Computed values

crystal & space group & case & functional & volume [Å³ per atom] & experiment \\
\hline
Mg3In3SiGe & No. 6 & superlattice with a 1 + 1 repeat & PET-MAD-S 1.6 (machine-learned potential) & 22.7 & - \\
Ba11Gd4O17 & P-1 & - & r2SCAN meta-GGA & 20.1 & - \\
NaPuF4 & P3 & - & r2SCAN meta-GGA & 13.4 & - \\
Tl2PdI4Cl2 & No. 7 & - & r2SCAN+rVV10 & 32.5 & - \\
AgAl & No. 187 & - & BLYP & 18.3 & AgAl (R-3m): volume 17.18 Å³/atom (diffraction) \\
Sm3WO6(BO3) & No. 173 & - & r2SCAN meta-GGA & 12.5 & - \\
Ti2B & No. 63 & - & r2SCAN meta-GGA & 13.0 & - \\
wurtzite gallium mononitride & No. 186 & - & DFT (PBEsol) & 11.4 & volume 11.52 Å³/atom (diffraction) \\